First-principles data

We ran r²SCAN+rVV10 on CaHgGa2Cl8 [No. 148] and found that its Ga quadrupolar coupling constant C_Q (absolute value) is 26.4 MHz and its highest-frequency Ga NQR line is 13.2 MHz.

We ran r2SCAN on Sc2Co [I4/mcm] and found that its Co quadrupolar coupling constant C_Q (absolute value) is 54.8 MHz and its highest-frequency Co NQR line is 11.7 MHz.

We ran PET-OMat-S (machine-learned potential) on RuIrCo [No. 156] and found that its single-crystal elastic constant C44 is 114.4 GPa, its ν (Hill average) is 0.257, its longitudinal wave speed c_L in a polycrystal is 5.411 km/s, its aggregate shear-wave velocity V_S is 3.095 km/s and its Θ_D (elastic) is 433.2 K.

We ran r2SCAN on Sc2Ir5GeB2 [No. 127] and found that its Sc-site V_zz is 2.04 ×10²¹ V/m², its quadrupole asymmetry parameter for scandium is 0.27, its Sc quadrupolar coupling constant C_Q (absolute value) is 10.8 MHz, its highest-frequency Sc NQR line is 2.31 MHz, its Ge-site V_zz is 4.78 ×10²¹ V/m² and its quadrupole asymmetry parameter for germanium is 0.00.

When K5SbO4Br2 [Amm2] is calculated with r²SCAN+rVV10, the splitting of the top two valence bands is 0.60 eV.

We ran r²SCAN+rVV10 on Cs3RhCl7 [No. 127] and found that its magnetic moment per atom is 0.00 μB per atom.

When GdYBr6 [C2] is calculated with r²SCAN+rVV10, the electron effective mass for density of states calculations is 29 m0, the electron effective density of states (Nc) at 300 K is 3.9e+21 cm⁻³, the separation between the lowest conduction band and the next one of the same spin is 0.03 eV, the energy offset to the CBM of the other spin channel is 0.54 eV, the effective mass of holes is 1.5 m0 and the in-plane effective mass of holes is 3.9 m0.

When CdAs2 [No. 98] (uniaxial strain ∥ [110]: -1.5%) is calculated with PET-OMat-S (machine-learned potential), the softest optical mode frequency at q = 0 (negative if unstable) is 45.59 cm^-1.

We ran r2SCAN on BaLa2SnO6 [No. 146] and found that its average volume per atom is 16.9 A^3/atom.

When a Fm-3m TiN(100) contact to Fm-3m KI(100) is calculated with r²SCAN+rVV10 with HSE06 band edges (remark: this method failed a lab check: a barrier's change between two metals on one substrate), the Schottky barrier height for electrons is 1.45 eV and the Schottky barrier height for holes is 3.27 eV.

When TaW6Mo [No. 123] is calculated with r2SCAN, the ω_p is 6.07 eV, the RMS Fermi velocity is 8.32 ×10⁵ m/s, the product of electrical resistivity ρ and carrier mean free path λ is 12.7 ×10⁻¹⁶ Ω m², the minimum plasma frequency is 6.06 eV, the plasma frequency along the direction where it is highest is 6.09 eV and the resistivity–mean free path product along the best axis is 12.2 ×10⁻¹⁶ Ω m².

We ran r²SCAN+U+rVV10 on TlMnCl3 [No. 62] and found that its magnetic moment per atom is 0.00 μB per atom.

When the Sb_i defect in LaSbO4 [No. 14] is calculated with r²SCAN with HSE06 band edges (remark: further charges may be stable), the spectral width of the emission at T = 300 K (e⁻ capture, initial q = +5) is 0.65 eV.

When TiNbZn4 [No. 47] is calculated with r2SCAN, the n(Ti 3d) per atom summed over filled states is 3.2, the band center ε_3d − E_F of occupied Ti states is -1.44 eV, the n(Nb 4d) per atom summed over filled states is 4.9, the band center ε_4d − E_F of occupied Nb states is -1.99 eV, the n(Zn 3d) per atom summed over filled states is 9.9 and the band center ε_3d − E_F of occupied Zn states is -7.38 eV.

When CsNa2BiBr6 [No. 146] ((0001) in-plane biaxial strain of -2.4%) is calculated with HSE06, the calculated energy gap is 4.48 eV.

We ran PET-OMat-S (machine-learned potential) on Ag3CuCl4 [No. 121] and found that its softest optical mode frequency at q = 0 (negative if unstable) is 19.05 cm^-1.

When the Fe_Cu defect in stannite Cu2CdSnS4 [No. 121] (substitution level 1/8) is calculated with r2SCAN, the total magnetic moment per cell is 3.074 μ_B and the largest atomic spin magnetic moment is 2.898 μ_B.

When Sr4P2O [No. 11] is calculated with r²SCAN+rVV10, the n(P 3p) per atom summed over filled states is 4.9, the centroid of the occupied P 3p PDOS (E_VBM = 0) is -1.00 eV, the n(O 2p) per atom summed over filled states is 5.3 and the centroid of the occupied O 2p PDOS (E_VBM = 0) is -3.03 eV.

When Zr5Fe4Cu [No. 123] is calculated with r2SCAN, the average atomic basin volume of zirconium from Bader analysis is 15.0 Å3, the average atomic basin volume of iron from Bader analysis is 18.5 Å3 and the average atomic basin volume of copper from Bader analysis is 18.9 Å3.

When NiRh5In6 [P2/m] is calculated with r2SCAN, the Ni-site V_zz is 0.49 ×10²¹ V/m², the quadrupole asymmetry parameter for nickel is 0.13, the Ni quadrupolar coupling constant C_Q (absolute value) is 1.92 MHz and the highest-frequency Ni NQR line is 0.964 MHz.

When ZrMnCoPb [No. 216] is calculated with rev-vdW-DF2 (remark: not the ground state; doubtful: it includes the strain energy of another functional's geometry), the ΔE_f is 0.11 eV/atom.

When Pr(HCO2)3 [No. 160] is calculated with r2SCAN (remark: signs depend on the cell's orientation), the ionic contribution to the clamped EO tensor element r22 is -1.59 pm/V, the ionic contribution to the clamped EO tensor element r51 is -1.90 pm/V, the ionic contribution to the clamped EO tensor element r33 is 0.82 pm/V and the ionic contribution to the clamped EO tensor element r13 is -0.75 pm/V.

When RbAgTe [No. 194] is calculated with PET-OMat-S+D3(BJ) (machine-learned potential), the softest optical mode frequency at q = 0 (negative if unstable) is 37.70 cm^-1.

We ran PBEsol on PdNiCuIn [No. 47] and found that its density of states within about 0.2 eV of the Fermi energy is 0.310 states/eV per atom and its average Fermi velocity is 4.898 10⁵ m/s.

When BeGeN2 [No. 122] ((100) in-plane biaxial strain of +0.8%) is calculated with r2SCAN, the energy difference ΔE with respect to the unstrained lattice is 1.226 meV atom⁻¹ and the mean biaxial stress (tension positive) is 2.858 GPa.

Measurements on unstrained InGaO3 (P63/mmc) find a = 3.31, c = 12.039 Å (diffraction). We ran r2SCAN on hexagonal InGaO3 [No. 194] ((11-20) in-plane biaxial strain of +0.8%) and found that its a is 3.342 Å, its lattice parameter c is 12.17 Å, its theoretical density is 6.614 g/cm^3, its mean distance to the closest neighbouring atom is 1.996 Å, its shortest In–neighbor distance in the first coordination shell is 2.193 Å and its maximum first-shell In–neighbour separation r_max is 2.209 Å.

We ran HSEsol+SOC on InAuNiSn [No. 156] ((11-20) in-plane biaxial strain of -0.75%) (remark: doubtful) and found that its energy difference ΔE with respect to the unstrained lattice is 1.035 meV atom⁻¹.

We ran r²SCAN+rVV10 on K2BiSbS4 [P2/m] and found that its average atomic basin volume of potassium from Bader analysis is 20.8 Å3, its average atomic basin volume of bismuth from Bader analysis is 22.0 Å3, its average atomic basin volume of antimony from Bader analysis is 20.7 Å3 and its average atomic basin volume of sulfur from Bader analysis is 31.4 Å3.

When a LaPd5 contact to InAlP2(110) is calculated with r2SCAN, the interface energy is -0.21 J m-2.

When GaNbO4 [P2/c] is calculated with r2SCAN, the average electronic dielectric constant is 5.00, the average static dielectric constant is 24.1, the average polar phonon energy is 83 meV and the average phonon energy is 48 meV.

When rutile NbO2 [No. 136] (with the lattice vectors of MoO2) is calculated with MACE-MPA-0 (machine-learned potential), the softest optical mode frequency at q = 0 (negative if unstable) is -66.21 cm^-1.

We ran r²SCAN+rVV10 on the Cmcm Pd3S(001)/P2_1/c XeF3(010) interface and found that its shortest nearest-neighbour distance across the interface is 1.96 Å.